Simulation summary

Experimentally, RbFeMo2O8 (P-3) has an ordered moment of 3.9 μB (for Fe). RbFeMo2O8 in P-3m1 was studied in r2SCAN+U, where its spin moment of Fe equals 4.05 μB.

PbFeO(BO$_3$) in #62 was studied in rev-vdW-DF2, where its spin moment of Fe equals 3.40 μB.

As measured, FeO (Fm-3m) has an ordered moment of 4.03 μB (for Fe, for the composition Fe₀.₉₉O, at 8 K, by neutron diffraction, on a powder). FeO in Fm-3m was studied in r2SCAN+D3, where its spin moment of Fe equals 3.46 μB.

Within DFT (LDA), K$_2$FeGe$_3$Se$_8$ in #4 is found to have a spin moment of Fe of 2.88 μB.

Within BLYP, LaFe4Sb12 in Im-3 is found to have a spin moment of Fe of 0.38 μB.